Computed values

When 3R-GaSe (temp. 300 K) is calculated with r²SCAN+rVV10, the lattice thermal conductivity (a) is 26 W/(m K), the lattice thermal conductivity (b) is 26 W/(m K) and the lattice thermal conductivity (c) is 1.9 W/(m K). Experimentally, GaSe (P-6m2) has a thermal conductivity of 2 W/(m K) (single crystal, along c, 300 K, read from curves of Guseinov & Rasulov 1966). Experimentally, GaSe (phase not stated) has a thermal conductivity of 9 W/(m K) (in the basal plane).
When Gd3GaO6 (Cmc21) (at 600 K) is calculated with r2SCAN meta-GGA, the lattice thermal conductivity (a) is 2.6 W/(m K), the lattice thermal conductivity (b) is 2.2 W/(m K) and the lattice thermal conductivity (c) is 3.2 W/(m K).
When CCaO5Te (Pbca) (temp. 600 K) is calculated with r2SCAN meta-GGA, the lattice thermal conductivity (a) is 1.0 W/(m K), the lattice thermal conductivity (b) is 1.3 W/(m K) and the lattice thermal conductivity (c) is 1.0 W/(m K).
When CdS3Zn2 (Cc) (temp. 600 K) is calculated with r2SCAN meta-GGA, the lattice thermal conductivity (a) is 4.7 W/(m K), the lattice thermal conductivity (b) is 4.1 W/(m K) and the lattice thermal conductivity (c) is 4.6 W/(m K).
We ran r²SCAN+U on KLiMn2Si4O12 (C2/m) (at 300 K) and found that its lattice thermal conductivity is 5.8 W/(m K), its isotopically pure lattice thermal conductivity is 5.8 W/(m K), its lattice thermal conductivity in 100 nm grains is 5.2 W/(m K), its lattice thermal diffusivity is 2.5 mm²/s, its isochoric heat capacity is 2.33 MJ/(m³ K) and its heat capacity weighted anharmonic linewidth percent of frequency is 3.4.
When AlGd3NiS7 (P6_3) (temp. 600 K) is calculated with r2SCAN meta-GGA, the lattice thermal conductivity (a) is 0.85 W/(m K), the lattice thermal conductivity (b) is 0.85 W/(m K) and the lattice thermal conductivity (c) is 1.4 W/(m K).
When As2CeMnO8 (I-4m2) (temp. 300 K) is calculated with r²SCAN+U, the lattice thermal conductivity (a) is 2.5 W/(m K), the lattice thermal conductivity (b) is 2.5 W/(m K) and the lattice thermal conductivity (c) is 2.6 W/(m K).
When BaIn2As2 (P2/m) (at 600 K) is calculated with r²SCAN+rVV10, the lattice thermal conductivity (a) is 1.3 W/(m K), the lattice thermal conductivity (b) is 1.8 W/(m K) and the lattice thermal conductivity (c) is 1.2 W/(m K).
We ran r2SCAN meta-GGA on AuS3SnY (Pnma) (temp. 600 K) and found that its lattice thermal conductivity is 0.66 W/(m K), its isotopically pure lattice thermal conductivity is 0.66 W/(m K), its lattice thermal conductivity in 100 nm grains is 0.57 W/(m K), its lattice thermal diffusivity is 0.39 mm²/s, its isochoric heat capacity is 1.69 MJ/(m³ K) and its heat capacity weighted anharmonic linewidth percent of frequency is 6.7.
When Be2CuGaS4 (I-42m) (temp. 600 K) is calculated with r2SCAN meta-GGA, the lattice thermal conductivity (a) is 8.9 W/(m K), the lattice thermal conductivity (b) is 8.9 W/(m K) and the lattice thermal conductivity (c) is 7.2 W/(m K).
We ran r²SCAN+rVV10 on Al2Mg2Se5 (P-3m1) (temp. 600 K) and found that its lattice thermal conductivity (a) is 4.0 W/(m K) and its lattice thermal conductivity (b) is 4.0 W/(m K).
We ran r2SCAN meta-GGA on NaS2Y (R-3m) (temp. 600 K) and found that its lattice thermal conductivity (a) is 2.7 W/(m K), its lattice thermal conductivity (b) is 2.7 W/(m K) and its lattice thermal conductivity (c) is 1.2 W/(m K).
When hexagonal Sb2Te (temp. 600 K) is calculated with r²SCAN+rVV10 (remark: metallic, and in good metals electrons carry most of the heat; the lattice part leaves out scattering by electrons, so may be too high), the lattice thermal conductivity is 0.95 W/(m K), the isotopically pure lattice thermal conductivity is 0.95 W/(m K), the lattice thermal conductivity in 100 nm grains is 0.88 W/(m K), the lattice thermal diffusivity is 0.73 mm²/s, the isochoric heat capacity is 1.30 MJ/(m³ K) and the heat capacity weighted anharmonic linewidth percent of frequency is 4.9.
We ran r²SCAN+rVV10 on SrCaMgAs2 (Cmc21) (at 600 K) and found that its lattice thermal conductivity (a) is 1.8 W/(m K), its lattice thermal conductivity (b) is 1.2 W/(m K) and its lattice thermal conductivity (c) is 1.3 W/(m K).
We ran r²SCAN+rVV10 on Sr5Bi2Te2S6 (P-3m1) (at 600 K) and found that its lattice thermal conductivity (a) is 1.7 W/(m K) and its lattice thermal conductivity (b) is 1.7 W/(m K).
When K2O2Sn (P2_12_12_1) (temp. 300 K) is calculated with r2SCAN meta-GGA, the lattice thermal conductivity is 1.1 W/(m K), the isotopically pure lattice thermal conductivity is 1.1 W/(m K), the lattice thermal conductivity in 100 nm grains is 0.94 W/(m K), the lattice thermal diffusivity is 0.66 mm²/s, the isochoric heat capacity is 1.69 MJ/(m³ K) and the heat capacity weighted anharmonic linewidth percent of frequency is 4.3.